Calculated properties

GGA-PBEsol predicts that Co6Sn5Al in Cmmm has a N(E) within ~0.4 eV of EF of 0.672 states/eV per atom, a spin polarisation near the Fermi level of -40.21 %, a Voigt–Reuss–Hill shear modulus of 30.76 GPa, a modulus of elasticity (Hill average) of 86.16 GPa, a maximum site-projected spin moment of 0.720 μ_B and a ν (Hill average) of 0.401.

optB86b-vdW predicts that TaMoS₄ in P1, triclinic has a N(E) within ~0.4 eV of EF of 0.492 states/eV per atom.

r²SCAN gives an As_Si center in Co₂ZrSi₂ in I4/mmm, tetragonal (sublattice concentration 1/10) a N(E) within ~0.4 eV of EF of 0.516 states/eV per atom.

GGA-PBEsol predicts that an As_Zn center in tetragonal ZnV₂O₄ (sublattice concentration 1/4) (remark: not the ground state) has a N(E) within ~0.4 eV of EF of 0.587 states/eV per atom, a spin polarisation near the Fermi level of 62.62 %, a total spin moment per cell of 16.28 μ_B and a maximum site-projected spin moment of 1.672 μ_B.

HSE gives Ge₇Si₅C₂ in R3m, rhombohedral a N(E) within ~0.4 eV of EF of 0.043 states/eV per atom.

revTPSS gives Pd₇Sn in Fm3̄m, cubic a N(E) within ~0.4 eV of EF of 1.130 states/eV per atom.

r²SCAN predicts that Ni substituting for Fe in FeRh2S4 in I41/amd (1 in 4) has a N(E) within ~0.4 eV of EF of 0.578 states/eV per atom.

r²SCAN-L gives FeCu₃Si₆N₆ in P3̄1m, trigonal a N(E) within ~0.4 eV of EF of 0.660 states/eV per atom.

r²SCAN predicts that Mn substituting for Al in purple plague (AuAl2) in Fm-3m (1 in 16) has a N(E) within ~0.4 eV of EF of 0.312 states/eV per atom, a spin polarisation near the Fermi level of -1.50 %, a total spin moment per cell of 4.013 μ_B and a maximum site-projected spin moment of 4.134 μ_B.

rev-vdW-DF2 gives NbW₃S₅Te₃ in P3m1, trigonal (biaxially strained by +3% in the (0001) plane) a N(E) within ~0.4 eV of EF of 0.274 states/eV per atom, a ΔE vs. the undeformed cell of 22.05 meV/atom and a mean in-plane stress σ∥ (positive = tensile) of 5.697 GPa.

HSE gives C substituting for N in Sr3IrN3 in P63/m (1 in 12) a N(E) within ~0.4 eV of EF of 0.249 states/eV per atom.

HSE06+D3(BJ) predicts that Hf₃ZrS₅Te₃ in P3m1, trigonal has a N(E) within ~0.4 eV of EF of 0.141 states/eV per atom.

r²SCAN gives SnZnGe₂O₆ in R3, rhombohedral (100% unlike-species pairs, R3 ordering) a N(E) within ~0.4 eV of EF of 0.117 states/eV per atom.

r²SCAN+D3(BJ) predicts that SnIn₆Te₁₀ in R3̄m, rhombohedral (keeping the SnSb₆Te₁₀ lattice) has a N(E) within ~0.4 eV of EF of 0.348 states/eV per atom.

BEEF-vdW predicts that TaV₃Ir₂Co₄ in Cmmm, orthorhombic has a N(E) within ~0.4 eV of EF of 0.991 states/eV per atom.

r²SCAN gives TiMo2Al in F-43m a N(E) within ~0.4 eV of EF of 0.864 states/eV per atom.

HSE predicts that Ta2Ni3PdAu2 in I212121 has a N(E) within ~0.4 eV of EF of 0.474 states/eV per atom.

r²SCAN gives Mg₄HfZrFe₂Rh₈ in I4/mmm, tetragonal (remark: doubtful: the average over energy may be far from the value at the Fermi level itself, and can even change the other way) a N(E) within ~0.4 eV of EF of 0.257 states/eV per atom and a spin polarisation near the Fermi level of 2.83 %.

optPBE-vdW predicts that TiWCo₅RhAl₄ in Pmmm, orthorhombic has a N(E) within ~0.4 eV of EF of 0.687 states/eV per atom, a spin polarisation near the Fermi level of 3.22 % and a maximum site-projected spin moment of 0.652 μ_B.

HSE predicts that a neutral v_V center in V₂Ir₃Zn in P4/mmm, tetragonal (supercell size: 24 atoms) has a N(E) within ~0.4 eV of EF of 0.487 states/eV per atom.

WC predicts that TiNbWN₃ in P3m1, trigonal has a N(E) within ~0.4 eV of EF of 0.300 states/eV per atom.

DFT-LDA gives an As_Ge center in ScGe (scandium monogermanide) in Cmcm, orthorhombic (25% As-doped) a N(E) within ~0.4 eV of EF of 0.434 states/eV per atom.

HSE predicts that a neutral V_Ir center in Mg₂IrSi₂ in P4/mbm, tetragonal (supercell size: 40 atoms) has a N(E) within ~0.4 eV of EF of 0.159 states/eV per atom.

rev-vdW-DF2 gives HfTi₂NbN₄ in P4mm, tetragonal a N(E) within ~0.4 eV of EF of 0.403 states/eV per atom.

GAM predicts that a neutral Hᵢ center in Au₄Al₃ in I4/mmm, tetragonal (supercell size: 35 atoms) has a N(E) within ~0.4 eV of EF of 0.217 states/eV per atom.

DFT-LDA predicts that an Au_Rh center in Y₄RhAl in F4̄3m, cubic (sublattice concentration 1/4) has a N(E) within ~0.4 eV of EF of 0.954 states/eV per atom.

HSE predicts that a Ca_Pt center in PtTe in R3̄m, rhombohedral (7.14% Ca-doped) has a N(E) within ~0.4 eV of EF of 0.425 states/eV per atom.

r²SCAN+rVV10 gives a Ni_Mn center in MnCo₂Ge in Fm3̄m, cubic (sublattice concentration 1/8) a N(E) within ~0.4 eV of EF of 0.343 states/eV per atom, a spin polarisation near the Fermi level of 54.56 %, a total spin moment per cell of 39.04 μ_B and a maximum site-projected spin moment of 3.267 μ_B.

Experimentally, unstrained Mn3Sn2 (Pnma) has an ordered moment of 3 μB (powder, for Mn, neutron diffraction at low temperature). HSE12 predicts that Mn₃Sn₂ in Pnma, orthorhombic (biaxially strained by -1.5% in the (001) plane) has a N(E) within ~0.4 eV of EF of 0.285 states/eV per atom, a spin polarisation near the Fermi level of -2.85 % and a maximum site-projected spin moment of 4.425 μ_B.